{"formula": "Li₂Sr₂PAs", "sg": "P6̄m2, #187", "xc": "HSE06", "theoretical direct gap E_g,dir [eV]": 2.033}
{"formula": "calcium titanate (CaTiO₃)", "sg": "R3̄, #148", "xc": "PBE0+SOC", "theoretical band gap [eV]": 6.2, "expt.": "CaTiO3 (Pnma): band gap = 3.4 eV (single crystal)"}
{"formula": "InGa2P2Sb", "sg": "Imm2", "case": "Se substituting for P (next to 4 Ga), 1 in 10", "xc": "LDA", "remark": "doubtful: it includes the strain energy of another functional's geometry", "energy of substitution [eV]": 0.3}
{"formula": "Nb₃Ru₅B₂", "sg": "P4/mbm, #127", "xc": "r2SCAN", "superconducting pairing gap [meV]": 0.18, "relative spread of the superconducting gap [%]": 170, "London penetration depth λ_L [nm]": 89, "coherence length [nm]": 340, "renormalized Sommerfeld coefficient γ_0(1 + λ_ep) [mJ/(K² mol of formula units)]": 7.2, "spin-summed density of states at the Fermi energy [per eV per atom]": 0.20}
{"formula": "Ba₃P₂Se₈", "sg": "P3̄m1, #164", "xc": "r²SCAN and r²SCAN+rVV10", "remark": "has imaginary modes", "high-frequency dielectric constant": 5.90, "refractive index (RI)": 2.43, "birefringence δ": 0.029, "electronic zero-frequency reflectivity R(0)": 0.174, "clamped-ion polarisability [Å³ per formula unit]": 55.7, "highest infrared-active longitudinal optical mode frequency [cm^-1]": 496}
{"formula": "tin diselenide (SnSe₂)", "sg": "Fd3̄m, #227", "case": "(1 1 1) face", "xc": "r2SCAN", "surface energy per unit area [J m⁻²]": 0.3}
{"formula": "Y2ZnSe", "sg": "Cmcm", "xc": "r2SCAN", "width of the photon-energy range with hyperbolic dispersion [eV]": 0.00, "absorptive part ε_2 of the interband dielectric function averaged from 800 to 2500 nm": 31}
{"formula": "pyrochlore Y₂Rh₂O₇", "xc": "r2SCAN", "log-log slope of magnetic moment versus volume": 0.04, "bulk modulus (K) [GPa]": 209}
{"formula": "anti-Ruddlesden-Popper Ba₄Bi₂O", "case": "free holes", "xc": "r²SCAN+SOC", "remark": "The undoped crystal's own electrons and holes change the coefficient by 10 μV/K or more up to 10¹⁸ per cm³ at 600 K and up to 10¹⁹ at 900 K, and the second set's often at heavier doping and lower temperature too. Those values hang on the gap, and on giving electrons and holes the same relaxation time. r2SCAN usually makes a gap too narrow. HSE06 gives these bands a gap of 0.48 eV", "largest ratio of power factor to scattering time at 300 K [×10¹⁰ W/(m K² s)]": 4.0, "largest ratio of power factor to scattering time at 600 K [×10¹⁰ W/(m K² s)]": 8.5, "largest ratio of power factor to scattering time at 900 K [×10¹⁰ W/(m K² s)]": 13}
{"formula": "Pt3TeS4Se", "case": "neutral S vacancy (site 2 of 2) in a sheet, 36-atom cell, from the pure elements", "xc": "HSE06", "E_form [eV]": 1.9}
{"formula": "MnCo3Si4", "sg": "R3", "xc": "r2SCAN", "compression modulus [GPa]": 229}
{"formula": "copper bismuth oxide (Bi₂CuO₄)", "sg": "I4cm, #108", "case": "temperature: 300 K", "xc": "r2SCAN", "third-order anharmonic force in classically sampled thermal configurations as a percent of the harmonic force": 17, "100 × τ_4ph⁻¹/τ_total⁻¹ for heat-carrying modes": 7, "percent of lattice heat conduction due to interband phonon tunneling": 6}
{"formula": "PbTiV₂O₈", "sg": "Cc, #9", "xc": "r2SCAN", "6s-projected electron count per Pb site in the occupied bands": 1.9, "Pb 6s-band center vs. VBM (occupied states) [eV]": -5.01, "6p-projected electron count per Pb site in the occupied bands": 0.7, "Pb 6p-band center vs. VBM (occupied states) [eV]": -3.04, "3d-projected electron count per Ti site in the occupied bands": 1.9, "Ti 3d-band center vs. VBM (occupied states) [eV]": -3.46}
{"formula": "Ba₂AgCu", "sg": "R3m, #160", "xc": "MACE-MPA-0 (machine-learned potential)", "volume [Å3/atom]": 41}
{"formula": "Ca₆Bi₃O", "sg": "Cmc2₁, #36", "xc": "HSE06", "theoretical band gap [eV]": 0.0}
{"formula": "Fr₂PtH₄", "sg": "I4/mmm, #139", "xc": "r²SCAN+rVV10", "m_h* (ab plane) [m_0]": 4.0}
{"formula": "VCrGeC", "sg": "P-3m1", "xc": "PBEsol", "mass density [g/cc]": 6.96, "energy above the convex hull of competing phases [meV atom⁻¹]": 7, "density of states at the Fermi level [per eV per atom]": 0.79}
{"formula": "SiGe₃", "sg": "R3m, #160", "xc": "GFN1-xTB (tight binding)", "theoretical band gap [eV]": 0.2}
{"formula": "LaAu₂Ge₂", "sg": "P4/nmm, #129", "case": "neutral V_La defect, 40-site supercell", "xc": "r2SCAN", "DOS within ~0.4 eV of E_F [states/eV per atom]": 0.377}
{"formula": "Im-3m Fe(100) on P42/mnm GeO2(100)", "xc": "r²SCAN+rVV10", "remark": "this method failed a lab check: work of separation", "separation work [J m⁻²]": 2.36}
{"formula": "interface of AgNbO₃ with Sr₀.₅Ca₀.₅HfO₃, coherently strained to (001)-oriented CaZrO₃", "xc": "a dielectric-dependent hybrid+SOC", "valence band step from Sr₀.₅Ca₀.₅HfO₃ to AgNbO₃ [eV]": 1.268, "theoretical energy gap of AgNbO₃ [eV]": 2.230, "theoretical energy gap of Sr₀.₅Ca₀.₅HfO₃ [eV]": 6.475}
{"formula": "Sc4PdPt2Zn", "sg": "R-3m", "xc": "r2SCAN", "remark": "metallic, and in good metals electrons carry most of the heat", "electronic thermal conductivity LσT at 300 K (Wiedemann–Franz) [W/(m·K)]": 27, "ratio of bulk to shear moduli (K/G)": 3.47, "v_l [km s⁻¹]": 4.50, "transverse wave speed c_T [km s⁻¹]": 2.05, "mean acoustic wave velocity [km s⁻¹]": 2.31, "Debye characteristic temperature [K]": 263, "minimal lattice thermal conductivity (k_min) [W/(m·K)]": 0.70}
{"formula": "Co(H₂PO₂)Cl·H₂O", "sg": "Pbca, #61", "xc": "r²SCAN+U+rVV10", "total magnetic moment per atom [μB per atom]": 0.0}
{"formula": "Nb5GaSb2", "sg": "I4/mcm", "xc": "r2SCAN", "gravimetric H₂ uptake in the first step [%]": 0.16}
{"formula": "CsGaSe₂", "sg": "C2/c, #15", "case": "at 0.5 GPa", "xc": "r2SCAN", "remark": "without LO-TO splitting", "maximum zone-center phonon frequency (no LO-TO splitting) [cm^-1]": 290}
{"formula": "ScTe₂", "sg": "Immm, #71", "xc": "r²SCAN+rVV10", "real part of the dielectric function at 633 nm": 9.2, "ε″(633 nm)": 5.5}
{"formula": "YMnAl", "sg": "Pnma, #62", "xc": "r2SCAN", "plasma frequency [eV]": 1.85, "Fermi velocity v_F (rms) [×10⁵ m/s]": 2.92, "λ × ρ_0 [×10⁻¹⁶ Ω m²]": 45.2, "minimum plasma frequency [eV]": 1.70, "largest principal plasma frequency [eV]": 1.94, "product of bulk resistivity and mean free path (ρ_0λ) along the optimal axis [×10⁻¹⁶ Ω m²]": 39.9}
{"formula": "Na₄Cr₃UO₁₄", "sg": "P1̄, #2", "xc": "r2SCAN", "compression modulus [GPa]": 31}
{"formula": "tetragonal strontium titanate", "sg": "I4/mcm, #140", "case": "W_Ti defect, 1/8 substitution", "xc": "PBEsol+DMFT", "maximum PM-phase persistent d-shell moment [μ_B]": 0.063, "maximum instantaneous local moment of a d shell [μ_B]": 1.182}
{"formula": "Sc5Ag4Si6", "sg": "Immm", "case": "(001) surface, ending in Sc over 2 Ag", "xc": "r2SCAN", "surface relaxation Δz of the outer Sc atoms (relative to the slab center, outward positive) [Å]": -0.22}
{"formula": "stannite-type Cu₂CdGeTe₄(0 0 1) slab", "case": "top layer half a plane of Cu, then 2 Te, from the bulk band edges", "xc": "r²SCAN+rVV10", "surface electron affinity χ [eV]": 4.5}
{"formula": "LiAsF6·3H2O", "sg": "P63mc", "xc": "r²SCAN+SOC", "magnitude of the valence-band spin splitting [meV]": 0.00, "CB spin splitting [meV]": 0.00}